- bcc Ta, -1.5% biaxial strain in the (001) plane: PBEsol D(E) averaged from about 0.2 eV below to about 0.2 eV above E_F 1.292 states/eV per atom, Fermi-surface average of v_F 6.152 10⁵ m/s, direction-averaged ω_p 9.184 eV, free-carrier plasma energy in the ab plane 9.300 eV, c-axis Drude plasma frequency 8.950 eV, mean ρ_0 × λ over crystal directions 4.092 10⁻¹⁶ Ω m²; vs observed: unstrained Ta (Im-3m): plasma energy 7.2 eV (295 K, Drude fit)
- LaBeSi (P-6m2): LDA mass per unit volume 5.07 g cm⁻³, Fermi-level density of states 1.08 per eV per atom
- Zr5Pb3Sb (P63/mcm): PBEsol mean atomic volume 22.4 Å³ per atom
- MgZnSnO4 (Imma), at 6 GPa: HSE06@PBE computed minimum direct band gap 3.515 eV
- MgAl2H8 (C2/m): HSE06 computed energy band gap 3.52 eV
- RbVSe2 (Fddd): r2SCAN+rVV10 elastic shear modulus 9 GPa, Young's modulus of elasticity 23 GPa
- ZrCoBi (F-43m): r2SCAN electron effective mass 1.56 m_e
- Nb2IrZn2Ga (C2/m): r2SCAN magnetization M 0.00 Bohr magnetons per atom